Simulation summary

Compound  Space group  Case  lab value  Theory  Remark  Result
Pd6AlSb  No. 123  -  -  HSE06  -  calculated electronic band gap 0.0 eV
orthorhombic NdRhO3 (100)/ferroelectric orthorhombic ZrO2 (100) stack  -  -  -  r2SCAN+rVV10  -  ideal work of separation 2.45 J/m^2; shortest interatomic distance across the interface 2.03 angstrom; interfacial dipole energy -0.506 eV
FeNiSi  No. 62  -  -  HSE06  -  calculated electronic band gap 0.0 eV
Al2Si2O7  No. 15  nitrogen-for-oxygen substitution (N(O)), site 8f at 0.22 0.27 0.37  -  HSE06  further charges may be stable  acceptor ionization energy (-/0) 2.88 eV; (-/0) CTL below the CBM 4.31 eV
Cr2ZrO7  No. 58  -  -  r2SCAN+U  -  Fermi-level density of states 0.11 per eV per atom
Mg3Al2Se6  No. 146  -  -  r2SCAN+rVV10  -  vib. free energy (50 K) 37 meV per atom; vib. free energy (100 K) 33 meV per atom; vib. free energy (200 K) 14 meV per atom; vib. free energy (298 K) -14 meV per atom; vib. free energy (600 K) -144 meV per atom; vib. free energy (1000 K) -374 meV per atom
Au4BeCd3(101) surface  No. 139  -  -  r2SCAN+rVV10  perhaps lowered by a distortion  γ_surf 0.8 J/m^2
AgCuInGaTe4  No. 82  vacant silver site (Va(Ag))  -  HSE06  -  acceptor ionization energy (-/0) 0.03 eV; (-/0) CTL below the CBM 1.08 eV
LaFeRu  No. 74  -  -  r²SCAN  -  elastic stiffness constant C44 24.4 GPa; elastic stiffness constant C55 36.2 GPa; elastic stiffness constant C66 18.7 GPa
KAuPSe2S  No. 12  -  -  r2SCAN+rVV10  -  electron occupation of the 3p subshell per potassium atom 6.0; occupied K 3p band centre relative to the VBM -13.51 eV; electron occupation of the 5d subshell per gold atom 9.6; occupied Au 5d band centre relative to the VBM -3.23 eV; electron occupation of the 3p subshell per phosphorus atom 3.0; electron occupation of the 4p subshell per selenium atom 4.5
C7H4Ag2O6S  No. 2  -  -  r2SCAN+rVV10 shifted to the HSE06 gap  -  zero-frequency electronic refractive index 1.86; electronic contribution to the dielectric constant 3.48; index of refraction n for 589 nm light 1.91; long-wavelength birefringence 0.341; optical anisotropy Δn (589 nm) 0.392; V-number 23
rutile (TiO2)  -  -  volume = 10.38 Å³/atom (diffraction)  MACE-MPA-0 (machine-learned potential)  -  mean atomic volume 11 Å3/atom
OsCl4  No. 65  -  -  r2SCAN+rVV10  -  percent change in lattice parameter a per 1% change in volume 0.28; relative change in lattice constant b (%) for a volume expansion of 1% 0.66; percent change in lattice parameter c per 1% change in volume 0.06
1T-ZrS2  P-3m1  -  band gap = 1.68 eV (n-type)  HSEsol  -  calculated electronic band gap 1.7 eV
RbTl2IrBr6  No. 59  -  -  r2SCAN+rVV10  -  Rb-site Vzz 1.57 ×10²¹ V/m²; abs(CQ) for Rb 5.08 MHz; highest pure quadrupole resonance frequency of rubidium 2.54 MHz; Tl-site Vzz -4.22 ×10²¹ V/m²
Hf2Mn3Ge  No. 166  -  -  r²SCAN  -  N_5d(EF) of Hf in states/(eV·Hf atom) 0.73; N_3d(EF) of Mn in states/(eV·Mn atom) 0.70; N_4s(EF) of Ge in states/(eV·Ge atom) 0.013; N_4p(EF) of Ge in states/(eV·Ge atom) 0.15
Sr2SnGeTe5  Cmc21  -  -  r2SCAN+rVV10  -  calculated electronic band gap 0.0 eV
CeZrPd2Sb2  No. 12  +3% uniaxial strain along [11-20]  -  HSE06  -  highest spin moment of any atom 0.994 Bohr magnetons
K2Pd(CO3)2  No. 12  -  -  r²SCAN  -  K-site Vzz 1.04 ×10²¹ V/m²; quadrupole asymmetry parameter for potassium 0.28; abs(CQ) for K 1.52 MHz; highest pure quadrupole resonance frequency of potassium 0.770 MHz; C-site Vzz 2.95 ×10²¹ V/m²; quadrupole asymmetry parameter for carbon 0.42
Ca2PdPt3Si4  P-4m2  -  -  r²SCAN  -  absorption cross section per unit volume of a small sphere in water from 400 to 700 nm 30 μm²/μm³; absorption cross section per unit volume of a small sphere in water from 700 to 1350 nm 4.5 μm²/μm³
AcPa3O8  No. 166  -  -  r²SCAN  -  net magnetization 0.2 μB per atom
Am2O2I  No. 12  -  -  r²SCAN  -  I-site Vzz 6.70 ×10²¹ V/m²; quadrupole asymmetry parameter for iodine 0.42; abs(CQ) for I 112 MHz; highest pure quadrupole resonance frequency of iodine 32.4 MHz
K2Na(NH2)3(112) surface  No. 84  top layer 2 H (out of NH4), then a half-occupied layer of K, NH2 (out of NH4) and N  -  r²SCAN  -  height of occupied surface states above the valence-band maximum (VBM) 0.14 eV; scalar surface stress ½ Tr f (positive if tensile) 0.0 N/m
MgCoP2O7  No. 14  -  -  r2SCAN+U shifted to the HSE06 gap  -  refractive index at 589 nm at 7° to the c axis 1.66; n(589 nm) nearly ⊥ bc 1.67; RI at 589 nm (along b) 1.68
La4Ru2In5  No. 10  -  -  r²SCAN  -  average QTAIM charge of La 1.26 e; average QTAIM charge of Ru -1.28 e; average QTAIM charge of In -0.49 e
Zn2GaAl8  C2/m  -  -  r²SCAN  -  real permittivity ε′ at 633 nm -49; Im(ε) at 633 nm 40
ZrZn11  No. 141  -  -  r²SCAN  -  net magnetization 0.0 μB per atom
cubic HfRu (100)/orthorhombic SrV2O6 (100) stack  -  -  -  r2SCAN+rVV10  this method failed a lab check: work of separation  ideal work of separation 3.34 J/m^2
Mg3O2S  No. 63  -  -  r2SCAN+rVV10  -  crystal density 2.95 g cm⁻³; energy relative to competing phases 81 meV per atom; E_coh 4.87 eV atom⁻¹
MgSiAsP  I212121  -  -  r²SCAN  -  elastic stiffness constant C44 51.4 GPa; elastic stiffness constant C55 52.0 GPa; elastic stiffness constant C66 40.0 GPa
Ca2HfO4  No. 61  -  -  HSE06  -  electronic contribution to the dielectric constant 3.52; refractive index n 1.88; n_max − n_min 0.014; reflectivity below the band gap 0.093; electronic polarizability volume 10.5 Å³ per formula unit
NbRh3  P63/mmc  -  -  TM  -  DOS within ~0.2 eV of EF 0.640 states/eV per atom